Computed values

According to PBEsol+DMFT, nickel disulfide (NiS2) (P6<sub>3</sub>mc, hexagonal) has an electronic heat capacity coefficient γ of 2.844 mJ/(mol K²). Measurements on MnGe (P213) find a Sommerfeld coefficient of 16 mJ/(mol K²). According to PBEsol+DMFT, MnGe (P213) has an electronic heat capacity coefficient γ of 20.50 mJ/(mol K²).